crystal  symmetry  case  functional  remark  result  experimental value
HfO2: the (−111) surface of monoclinic HfO2 with 2 F and 2 H added, and 1 O removed, structure 64a9ac  -  -  Ours   (PBEsol)  -  relative energy (starting structure = 0) -2.51 eV  -
CeRh2B2C  I4/mmm  -  r2SCAN meta-GGA  -  total magnetic moment per atom 0.00 μ_B/atom  -
fluorite-type lutetium dihydride  -  pressurized to 4 GPa  DFT (PBEsol)  -  electrical resistivity at 300 K 11.0 uOhm cm  LuH2 (cubic fluorite, Fm-3m) at ambient pressure: resistivity = 9.3 μΩ cm (295 K, four-probe resistivity)
ZrF4  I41/amd  -  a learned potential, on a structure that the potential relaxed and DFT didn't  -  MLIP-relaxed volume (no DFT relaxation) 14.63 Å3/atom; formation energy from a machine-learning potential on its own relaxed structure without DFT relaxation -3.914 eV atom⁻¹; machine-learned force field energy above the hull of competing phases (MLFF-optimised geometry, not optimised by DFT) 67 meV/atom  ZrF4 (C2/c): formation enthalpy = -1911 kJ/mol (298 K, fluorine bomb calorimetry); ZrF4 (P42/m): volume = 12.04 Å³/atom (293 K, diffraction)
Cu₂Li  No. 191  -  r2SCAN meta-GGA  -  mean ρ0 × λ over crystal directions 8.327 10⁻¹⁶ Ω m²; in-plane ρλ product 9.206 10⁻¹⁶ Ω m²; product of resistivity and electron mean free path along the c direction 6.992 10⁻¹⁶ Ω m²; ν_VRH 0.377  -
layered LiRhO2  R-3m  -  mBJ  -  theoretical direct gap Eg,dir 2.797 eV  -
Li₂Si₃B₂O₁₀  No. 5  -  HSE06 hybrid DFT  -  theoretical direct band gap 8.15 eV  -
Al₃SbAs₂  No. 119  -  PBEsol+D3  doubtful  me* 0.33 mₑ  -